First-principles data

Compound & Symmetry & Case & Functional & Remark & Result & measured \\
\hline
KFe(NO3)(PO4) & P-1 & - & r²SCAN+U & - & ΔE$_{hull}$ 0.0 meV atom⁻¹; density 2.83 g/cm³ & - \\
RbKHgO & Imm2 & - & r²SCAN+rVV10 & - & mean atomic volume 29 Å³/atom & - \\
Ga3AlN4 & P-43m & Mg on Ga's site, in the growth that favours it most & r²SCAN with HSE06 band edges & further charges may be stable & defect formation energy with E$_F$ halfway between the VBM and CBM 0.97 eV & - \\
Li$_2$Ba$_3$V$_2$O$_7$Cl$_4$ & C2/m, no. 12 & - & DFT-r2SCAN & - & ΔE$_{hull}$ 0.0 meV atom⁻¹; cohesive energy (E$_{coh}$) 5.27 eV atom⁻¹; density 3.87 g/cm³ & - \\
Rb$_2$MgBr$_3$Cl & Immm, no. 71 & - & r²SCAN+rVV10 & - & ΔE$_{hull}$ 7 meV atom⁻¹; cohesive energy (E$_{coh}$) 3.32 eV atom⁻¹; density 3.53 g/cm³ & - \\
CuZnRuO4 & Imma & - & r²SCAN+U & - & computed bandgap 0.1 eV & - \\
barite-type PbSO$_4$ & - & - & DFT-r2SCAN & has imaginary modes; without LO-TO splitting & top zone-centre optical mode 1211 cm-1 & highest zone-centre phonon = 1157 cm⁻¹ (Raman) \\
PbBe$_3$O$_4$ (lead beryllium oxide) & P$\bar{6}$2c, no. 190 & (10$\bar{1}$0) face & DFT-r2SCAN & - & surface ionization energy 4.7 eV & - \\
Rb$_2$CaVCl$_6$ (rubidium calcium vanadium chloride) & Fm$\bar{3}$m, no. 225 & - & r²SCAN+U+rVV10 & - & mean atomic volume 27 Å³/atom & - \\
Na$_2$Ga$_2$GeSe$_6$ & Fdd2, no. 43 & - & r²SCAN and r²SCAN+rVV10 & - & ε$_s$ 9 & - \\
Pd-Ga-Al compound Pd$_6$GaAl$_2$ & P4$_2$/mnm, no. 136 & - & DFT-r2SCAN & - & worst-axis resistivity scaling figure of merit ρ$_0$ × λ 14.4 ×10⁻¹⁶ Ω m² & - \\
AgP2 & P21/c & holes & r²SCAN with spin–orbit coupling & The undoped crystal's own electrons and holes change the coefficient by 10 μV/K or more up to 10¹⁸ per cm³ at 900 K, and the second set's often at heavier doping and lower temperature too. Those values hang on the gap, and on giving electrons and holes the same relaxation time. r2SCAN usually makes a gap too narrow. HSE06 gives these bands a gap of 1.23 eV & thermoelectric power at 300 K and a carrier density of 1e+18 cm⁻³ 395 μV K⁻¹; thermoelectric power at 300 K and a carrier density of 1e+19 cm⁻³ 205 μV K⁻¹; thermoelectric power at 300 K and a carrier density of 1e+20 cm⁻³ 80 μV K⁻¹; thermoelectric power at 300 K and a carrier density of 1e+21 cm⁻³ 46 μV K⁻¹ & - \\
Sr$_3$Th$_2$PuAs$_6$ (strontium thorium plutonium arsenide) & C2/m, no. 12 & - & r²SCAN+rVV10 & - & CBM effective mass 8.80 m₀ & - \\
CaTmCuSe$_2$S & Cmcm, no. 63 & - & DFT-r2SCAN & 4f levels left out & ΔE$_{hull}$ 0.0 meV atom⁻¹; density 5.94 g/cm³ & - \\
Rb2Sc2USe6 & C2/m & - & r²SCAN+rVV10 & - & CBM effective mass 14.00 m₀ & - \\
MgGa2Te4 & R-3m & - & r²SCAN+rVV10 & - & layer exfoliation energy 15.1 meV/Å²; energy cost per atom of exfoliating a layer 33 meV atom⁻¹; exfoliation energy from a more stable stacking 15.4 meV/Å² & - \\
Co-Pd compound CoPd & Cmmm, no. 65 & - & r²SCAN with spin–orbit coupling & - & m$_{orb}$(Co) for M ∥ b 0.093 Bohr magnetons; orbital moment per Co atom (M ∥ a) 0.081 Bohr magnetons & - \\
BaAg$_2$P$_4$ (barium silver phosphide) & Fddd, no. 70 & (151) face & r²SCAN+rVV10 & - & surface formation energy 0.7 J/m^2 & - \\
HgBeS$_2$ (mercury beryllium sulfide) & Pna2$_1$, no. 33 & Li substitutional on Hg, under the most favorable growth conditions for the defect & r²SCAN with HSE06 band edges & - & defect formation energy with E$_F$ halfway between the VBM and CBM -0.13 eV & - \\
Ag2HgSnTe2S2 & C2 & - & r²SCAN+rVV10 & - & shear modulus G 12.9 GPa; Young modulus 35.1 GPa; Poisson's coefficient ν 0.36; density 6.29 g/cm³; bulk modulus 43.2 GPa; universal anisotropy index (5G_V/G$_R$ + K$_V$/K$_R$ − 6) 1.3 & - \\
CaPt2Si & P6222 & - & DFT-r2SCAN & - & C11 173 GPa; C12 106 GPa; C13 119 GPa; C33 155 GPa; C44 57.9 GPa & - \\
Sc-Ir-Ga compound Sc$_6$Ir$_7$Ga$_{16}$ & Fm$\bar{3}$m, no. 225 & - & DFT-r2SCAN & - & color coordinate L* 77; CIELAB a* -5; color parameter b* 7; C* (CIELAB color) 9 & - \\
Ni2In-type CaF$_2$ & P6$_3$/mmc, no. 194 & hole-type charge carriers & HSE06 with spin–orbit coupling & - & maximum PF/τ at 300 K 13 ×10¹⁰ W/(m K² s); maximum PF/τ at 600 K 33 ×10¹⁰ W/(m K² s); maximum PF/τ at 900 K 43 ×10¹⁰ W/(m K² s) & - \\
SrCaB$_2$O$_5$ & Pbca, no. 61 & - & DFT-r2SCAN & - & Ca quadrupolar coupling magnitude 1.31 MHz; highest nuclear quadrupole resonance frequency of calcium 0.272 MHz & - \\